DFT results

At the DFT-r2SCAN level, ZnSnS2 (C2/m) (remark: doubtful: the gap is so narrow that the bands may be crossed or inverted) shows a calculated VBM–CBM gap of 0.1 eV.

According to DFT-r2SCAN, ilmenite NiTiO3 (R-3) (at 8 GPa) has a calculated VBM–CBM gap of 2.0 eV.

According to DFT-HSE06, vanadium monotelluride (P6_3/mmc) has a calculated VBM–CBM gap of 1.4 eV.

At the DFT-HSE06 level, CoIrSe6 (P-1) shows a calculated VBM–CBM gap of 0.2 eV.

According to revPBE+D3, clausthalite (lead monoselenide) has a calculated VBM–CBM gap of 0.3 eV. As measured, it has a band gap of 0.27 eV (powder, diffuse reflectance).

At the GW (G0W0 from r²SCAN) level, Sn6Ge16IrSbO48 (P1) (start: r²SCAN) shows a calculated VBM–CBM gap of 2.6 eV.

At the HISS level, BaZnIn3 (I4mm) shows a calculated VBM–CBM gap of 0.0 eV.

At the DFT-HSE06 level, HgInSBr (P3m1) shows a calculated VBM–CBM gap of 2.0 eV.

At the DFT-PBEsol level, IrNi4CuAl4 (Cm) (-3% biaxial strain in the (100) plane) shows a calculated VBM–CBM gap of 0.0 eV.

According to DFT-r2SCAN, YCrF6 (R-3) has a calculated VBM–CBM gap of 3.7 eV.

At the DFT-r2SCAN level, Zr3TaC4 (Cmmm) shows a calculated VBM–CBM gap of 0.0 eV.

According to N12, the (110) surface plane of AgCu2Zn3 (P4/mmm) (4.0 Å film) has a calculated VBM–CBM gap of 0.0 eV.

At the SCAN+rVV10 level, CoPd4Zn (P4/mmm) shows a calculated VBM–CBM gap of 0.0 eV.

According to CAM-B3LYP, Te2O2SeS (Pm) (+1% biaxial strain in the (001) plane) has a calculated VBM–CBM gap of 4.8 eV.

According to DFT-r2SCAN, LaZn2GaGe (Imm2) has a calculated VBM–CBM gap of 0.0 eV.

According to r²SCAN+U+rVV10, Rb3Mg2MnCl9 (P-3m1) has a calculated VBM–CBM gap of 4.7 eV.

At the DFT-PBEsol level, the (11-20) surface of Ru2Co3Ni (P3m1) (5.2 Å film) shows a calculated VBM–CBM gap of 0.0 eV.

At the r²SCAN+U level, CsPu2Cl7 (Cmmm) shows a calculated VBM–CBM gap of 1.9 eV.

At the DFT-PBEsol level, wurtzite InP (P63mc) shows a calculated VBM–CBM gap of 0.6 eV. As measured, InP (P63mc) has a band gap of 1.42 eV (nanostructure, 300 K, photoluminescence).

At the DFT-r2SCAN level, Nd2CuTe4 (P2_1) (remark: 4f levels left out) shows a calculated VBM–CBM gap of 0.0 eV.

According to AM05, KAl3(SO4)2(OH)6 (R-3m) has a calculated VBM–CBM gap of 5.7 eV.

At the DFT-PBEsol level, NbPt2 (Immm) (+1% uniaxial strain along [010]) shows a calculated VBM–CBM gap of 0.0 eV.

At the HISS level, ZrHfSe2Te2 (P2/m) (+3% uniaxial strain along [100]) shows a calculated VBM–CBM gap of 0.2 eV.

At the DFT-HSE06 level, Gd3YO6 (R-3) shows a calculated VBM–CBM gap of 5.5 eV.

At the GW (G0W0 from r²SCAN) level, LaPtSbO6 (P312) shows a calculated VBM–CBM gap of 4.5 eV.

At the DFT-HSE06 level, LaNiIO6 (P312) shows a calculated VBM–CBM gap of 3.9 eV.

According to SCAN, ScSbO4 (Cmmm) (-0.8% uniaxial strain along [010]) has a calculated VBM–CBM gap of 2.2 eV.

At the DFT-HSE06 level, Al2SbSe4 (P4/nnc) shows a calculated VBM–CBM gap of 2.7 eV.

At the r²SCAN+U level, Tl2NiGeO5 (P2/m) shows a calculated VBM–CBM gap of 0.0 eV.

At the TASK level, BaAl2SnO6 (P4/mmm) shows a calculated VBM–CBM gap of 0.2 eV.

According to DFT-HSE06, Mn6SiPo4 (I4/mmm) has a calculated VBM–CBM gap of 0.9 eV.

According to DFT-HSE06, Nb3S (Pm-3n) has a calculated VBM–CBM gap of 0.0 eV.